Simulation summary

r2SCAN+rVV10 predicts that AgBr6SnTl [P-31c, No. 163] has an E_form of -0.70 eV atom⁻¹.
HSE06 gives Ag8La10PtZn [I4/mmm, No. 139] (remark: doubtful: it includes the strain energy of another functional's geometry) an E_form of -0.37 eV atom⁻¹.
r2SCAN gives ReSSe [P2/m, No. 10] (remark: doubtful: it includes the strain energy of another functional's geometry) an E_form of -0.46 eV atom⁻¹.
r2SCAN+rVV10 gives MgTe5Y4 [I4/m, No. 87] an E_form of -1.41 eV atom⁻¹.
r2SCAN predicts that ordered CaGa1.5Al2.5 [P-4m2, No. 115] has an E_form of -0.32 eV atom⁻¹.
MS-PBEl predicts that BGePSi [Cc, No. 9] has an E_form of -0.10 eV atom⁻¹.
r2SCAN gives CaIn2NbTi2 [P4/mmm, No. 123] an E_form of -0.29 eV atom⁻¹.
r2SCAN gives Ca2Pd3 [Immm] an E_form of -0.69 eV atom⁻¹.
PBEsol+D3(BJ) gives β-AgMgSb (remark: doubtful: it includes the strain energy of another functional's geometry) an E_form of -0.21 eV atom⁻¹.
r2SCAN gives AlBGa2Sb4 [R3m, No. 160] an E_form of 0.02 eV atom⁻¹.
PBEsol predicts that CuPd3Pt2 [P4/mmm, No. 123] has an E_form of -0.05 eV atom⁻¹.
r2SCAN+U predicts that CoGe2O6Zn [P21/c, No. 14] has an E_form of -1.75 eV atom⁻¹.
r2SCAN+rVV10 predicts that BeCl12Hf4Zr2 [P1, No. 1] has an E_form of -1.88 eV atom⁻¹.
rev-vdW-DF2 predicts that a two-dimensional crystal of ordered In0.5Ga0.5S0.75Se0.25 [Cm, No. 8] (1 layer thick) has an E_form of -0.56 eV atom⁻¹.
r2SCAN+rVV10 gives CuF6Nb [P42/mcm, No. 132] an E_form of -2.81 eV atom⁻¹.
r2SCAN+rVV10 predicts that Br6Se4Th [P-1, No. 2] has an E_form of -0.92 eV atom⁻¹.
PET-OMat-S (machine-learned potential) predicts that HfTe6TiZr [P312, No. 149] (remark: doubtful: it includes the strain energy of another functional's geometry) has an E_form of -0.79 eV atom⁻¹.
LDA predicts that AlGa4NP4 [R3m, No. 160] (remark: doubtful: it includes the strain energy of another functional's geometry) has an E_form of -0.45 eV atom⁻¹.
r2SCAN predicts that DyScO2Se [P21/m] has an E_form of -3.35 eV atom⁻¹.
r2SCAN gives CsTaB2O6 [Pmn21] an E_form of -2.79 eV atom⁻¹.
r2SCAN gives Ga4IrLa [Cmcm, No. 63] an E_form of -0.67 eV atom⁻¹.
PET-OMat-S (machine-learned potential) gives BiSe2 [P-1, No. 2] (remark: doubtful: it includes the strain energy of another functional's geometry) an E_form of -0.27 eV atom⁻¹.
r2SCAN predicts that NbIr4Al3 [P4/mmm] has an E_form of -0.97 eV atom⁻¹.
r2SCAN predicts that Hf2TaW3 [P-3m1, No. 164] has an E_form of 0.14 eV atom⁻¹.
HSE06 predicts that CCa6Mg2N [P4/mmm, No. 123] (SL with (m, n) = (1, 1)) has an E_form of -0.08 eV atom⁻¹.
r2SCAN predicts that InTi2Zn [P4/mmm, No. 123] has an E_form of -0.28 eV atom⁻¹.
r2SCAN gives PdSiSr [P213, No. 198] an E_form of -0.81 eV atom⁻¹.
PBE0 predicts that cubic perovskite O3SrTi has an E_form of -3.30 eV atom⁻¹. In the lab, it shows a formation enthalpy of -1671 kJ/mol, or -3.463 eV/atom (298 K, Kubaschewski's thermochemical tables).
PBEsol gives BCaIr [P42/mmc, No. 131] an E_form of 0.06 eV atom⁻¹.
r2SCAN predicts that LiBiF4 [I41/a] has an E_form of -2.80 eV atom⁻¹.
r2SCAN+rVV10 gives C15H18O3S [P21] an E_form of -0.18 eV atom⁻¹.
r2SCAN gives RhInGa3 [P1] an E_form of -0.30 eV atom⁻¹.